Computed values

crystal  symmetry  system  method  result  observed
Zn6Se5O  P31m  -  PET-MAD-S 1.6+D3(BJ) (machine-learned potential)  G_VRH 30.47 GPa; VRH Young's modulus 80.29 GPa; max. Γ phonon freq. (computed cell) 439.9 cm⁻¹; mixing energy relative to ZnO and ZnSe in the P63mc structure 54.17 meV per atom; Voigt-Reuss-Hill Poisson ratio ν_VRH 0.318; isotropic aggregate VP 4.545 km/s  -
Au2NiIn  I4/mmm  -  PET-OMat-S (machine-learned potential)  G_VRH 14.70 GPa; VRH Young's modulus 42.43 GPa; C11 134.6 GPa; C12 119.8 GPa; C13 120.8 GPa; C33 133.1 GPa  -
CaZnGa2Al  I-4m2  -  PET-OMAD-S (machine-learned potential)  G_VRH 37.52 GPa; VRH Young's modulus 93.39 GPa; C11 102.0 GPa; C12 34.92 GPa; C13 37.35 GPa; C33 128.8 GPa  -
Cs2SrRuO6  Fm-3m  -  PBEsol  G_VRH 38.89 GPa; VRH Young's modulus 99.70 GPa; C11 147.7 GPa; C12 40.32 GPa; C44 31.27 GPa  -
VS2H  R3m  using the NbS2H cell parameters  rVV10  G_VRH 20.84 GPa; VRH Young's modulus 49.67 GPa; C11 114.0 GPa; C12 42.80 GPa; C13 0.94 GPa  -
Ga4TeS3  P3m1  -  PET-MAD-S 1.6+D3(BJ) (machine-learned potential)  G_VRH 21.07 GPa; VRH Young's modulus 52.68 GPa; C11 100.1 GPa; C12 26.80 GPa; C13 12.22 GPa; C33 44.00 GPa  -
InRuNi2C  P4/mmm  -  MACE-MPA-0 (machine-learned potential)  G_VRH 62.50 GPa; VRH Young's modulus 167.4 GPa; C11 261.2 GPa; C12 124.8 GPa; C13 120.0 GPa; C33 313.2 GPa  -
SrY2O4  Cmcm  -  PBEsol  G_VRH 61.88 GPa; VRH Young's modulus 159.8 GPa; Voigt-Reuss-Hill Poisson ratio ν_VRH 0.292; isotropic aggregate VP 6.267 km/s; shear sound speed (polycrystalline) 3.399 km/s; elastic Debye temperature θD 462.1 K  SrY2O4 (Pnma): shear modulus = 64 GPa (polycrystal, 99% dense, ultrasonic pulse-echo), Young's modulus = 162 GPa (polycrystal, 298 K, 98.8% dense, ultrasonic pulse-echo), longitudinal speed of sound = 6.175 km/s (polycrystal, 99% dense, ultrasonic pulse-echo), transverse speed of sound = 3.479 km/s (polycrystal, 99% dense, ultrasonic pulse-echo), Debye temperature = 471 K (polycrystal, from elastic constants, from room-temperature sound velocities, ultrasonic pulse-echo)
Pb2GeHgTe4  Cmmm  -  PET-MAD-S 1.6 (machine-learned potential)  G_VRH 15.35 GPa; VRH Young's modulus 40.82 GPa; Voigt-Reuss-Hill Poisson ratio ν_VRH 0.329; isotropic aggregate VP 2.779 km/s; shear sound speed (polycrystalline) 1.402 km/s; elastic Debye temperature θD 147.7 K  -
δ-TaN  Fm-3m  -  PET-OMAD-S (machine-learned potential)  G_VRH 152.6 GPa; VRH Young's modulus 402.9 GPa; C11 729.1 GPa; C12 195.8 GPa; C44 103.1 GPa; Voigt-Reuss-Hill Poisson ratio ν_VRH 0.320  TaN (hcp): Young's modulus = 575.6 GPa
TaPt2Ni  I4/mmm  -  MACE-MPA-0 (machine-learned potential)  G_VRH 110.8 GPa; VRH Young's modulus 293.1 GPa; total-energy difference E − E_Pmmn 11.85 meV per atom; Voigt-Reuss-Hill Poisson ratio ν_VRH 0.322; isotropic aggregate VP 4.899 km/s; shear sound speed (polycrystalline) 2.508 km/s  -
Ni3Zn3Al  R-3m  -  PBEsol  G_VRH 51.85 GPa; VRH Young's modulus 139.0 GPa; C11 256.5 GPa; C12 106.6 GPa; C13 75.93 GPa; C33 278.1 GPa  -
MnFe14Al  Cmmm  -  MACE-MPA-0 (machine-learned potential)  G_VRH 86.88 GPa; VRH Young's modulus 222.8 GPa; Voigt-Reuss-Hill Poisson ratio ν_VRH 0.282; isotropic aggregate VP 6.138 km/s; shear sound speed (polycrystalline) 3.381 km/s; elastic Debye temperature θD 492.8 K  -
SrLi2O2  I4_1/amd  -  SevenNet-l3i5 (machine-learned potential)  G_VRH 36.86 GPa; VRH Young's modulus 93.25 GPa; C11 104.4 GPa; C12 25.36 GPa; C13 49.72 GPa; C33 163.3 GPa  -
ZnNi3S4  P-43m  -  MACE-MPA-0 (machine-learned potential)  G_VRH 13.89 GPa; VRH Young's modulus 37.20 GPa; C11 61.60 GPa; C12 26.77 GPa; C44 11.94 GPa; Voigt-Reuss-Hill Poisson ratio ν_VRH 0.339  -
Zr5TiGa2C2  Amm2  -  MACE-MPA-0 (machine-learned potential)  G_VRH 66.47 GPa; VRH Young's modulus 170.9 GPa; Voigt-Reuss-Hill Poisson ratio ν_VRH 0.285; isotropic aggregate VP 5.810 km/s; shear sound speed (polycrystalline) 3.185 km/s; elastic Debye temperature θD 411.9 K  -
RbKO  F-43m  -  LDA  G_VRH 12.04 GPa; VRH Young's modulus 32.46 GPa; C11 72.43 GPa; C12 17.19 GPa; C44 6.37 GPa  -
CsRbMg2Sb2  P4mm  -  PET-OMAD-S (machine-learned potential)  G_VRH 11.70 GPa; VRH Young's modulus 29.27 GPa; C11 43.17 GPa; C12 8.46 GPa; C13 12.27 GPa; C33 26.74 GPa  -
Lu4ZrAg5  P4/mmm  -  PET-OMat-S (machine-learned potential)  G_VRH 26.51 GPa; VRH Young's modulus 71.18 GPa; C11 96.52 GPa; C12 64.40 GPa; C13 64.72 GPa; C33 97.92 GPa  -
K2PdS2  Cmc21  -  PBEsol  G_VRH 14.42 GPa; VRH Young's modulus 38.18 GPa; Voigt-Reuss-Hill Poisson ratio ν_VRH 0.324; isotropic aggregate VP 4.036 km/s; shear sound speed (polycrystalline) 2.059 km/s  -
Bi4Te4SeS  P2/m  -  rev-vdW-DF2  G_VRH 19.83 GPa; VRH Young's modulus 49.39 GPa; max. Γ phonon freq. (computed cell) 174.0 cm⁻¹; mixing energy relative to Bi2Te2Se and Bi2Te2S in the R-3m structure 2.290 meV per atom; Voigt-Reuss-Hill Poisson ratio ν_VRH 0.245  -
BaNb2O6  Pbcn  -  MACE-MPA-0 (machine-learned potential)  G_VRH 36.47 GPa; VRH Young's modulus 93.45 GPa; Voigt-Reuss-Hill Poisson ratio ν_VRH 0.281; isotropic aggregate VP 4.888 km/s; shear sound speed (polycrystalline) 2.697 km/s; elastic Debye temperature θD 359.5 K  -
Ti2GaC  R-3m  -  PET-MAD-S 1.6 (machine-learned potential)  G_VRH 99.01 GPa; VRH Young's modulus 240.0 GPa; C11 279.4 GPa; C12 69.24 GPa; C13 62.80 GPa; C33 303.1 GPa  -
Be4FeGe  F-43m  -  PBEsol  G_VRH 90.34 GPa; VRH Young's modulus 226.9 GPa; C11 345.4 GPa; C12 59.28 GPa; C44 65.83 GPa; Voigt-Reuss-Hill Poisson ratio ν_VRH 0.256  -
Mg2Zn2STe3  Pmm2  -  MACE-MPA-0 (machine-learned potential)  G_VRH 17.02 GPa; VRH Young's modulus 44.92 GPa; Voigt-Reuss-Hill Poisson ratio ν_VRH 0.320; isotropic aggregate VP 3.909 km/s; shear sound speed (polycrystalline) 2.014 km/s; elastic Debye temperature θD 217.6 K  -
CsRb3Na2P2  P3m1  -  PBEsol  G_VRH 8.39 GPa; VRH Young's modulus 20.94 GPa; max. Γ phonon freq. (computed cell) 171.6 cm⁻¹; mixing energy relative to Rb2NaP and Cs2NaP in the P63/mmc structure 3.409 meV per atom; Voigt-Reuss-Hill Poisson ratio ν_VRH 0.248; isotropic aggregate VP 2.872 km/s  -
Ba2HgAsBi  Cmc21  -  SevenNet-l3i5+D3(BJ) (machine-learned potential)  G_VRH 14.69 GPa; VRH Young's modulus 38.55 GPa; Voigt-Reuss-Hill Poisson ratio ν_VRH 0.312; isotropic aggregate VP 2.720 km/s; shear sound speed (polycrystalline) 1.421 km/s; elastic Debye temperature θD 145.2 K  -
CeZnMg  P6_3/mmc  -  SevenNet-l3i5 (machine-learned potential)  G_VRH 24.75 GPa; VRH Young's modulus 61.98 GPa; C11 94.04 GPa; C12 36.99 GPa; C13 20.02 GPa; C33 53.59 GPa  -
Zn2HfSnO6  R3  -  MACE-MPA-0 (machine-learned potential)  G_VRH 33.73 GPa; VRH Young's modulus 94.24 GPa; max. Γ phonon freq. (computed cell) 625.2 cm⁻¹; mixing energy relative to ZnSnO3 and ZnHfO3 in the R-3 structure 28.36 meV per atom; Voigt-Reuss-Hill Poisson ratio ν_VRH 0.397; isotropic aggregate VP 5.200 km/s  -
Au6LiAg  Cmmm  -  PET-OMat-S (machine-learned potential)  G_VRH 23.11 GPa; VRH Young's modulus 64.76 GPa; max. Γ phonon freq. (computed cell) 261.6 cm⁻¹; mixing energy relative to Au3Ag and Au3Li in the I4/mmm structure 1.018 meV per atom; Voigt-Reuss-Hill Poisson ratio ν_VRH 0.401; isotropic aggregate VP 3.006 km/s  -
TaW2Nb  Pm  -  PET-OMAD-S (machine-learned potential)  G_VRH 67.77 GPa; VRH Young's modulus 184.6 GPa; Voigt-Reuss-Hill Poisson ratio ν_VRH 0.362; isotropic aggregate VP 4.413 km/s; shear sound speed (polycrystalline) 2.051 km/s; elastic Debye temperature θD 269.9 K  -
TaNi2P2  P-3m1  -  SevenNet-l3i5 (machine-learned potential)  G_VRH 44.27 GPa; VRH Young's modulus 122.7 GPa; C11 220.2 GPa; C12 153.4 GPa; C13 143.3 GPa; C33 296.0 GPa  -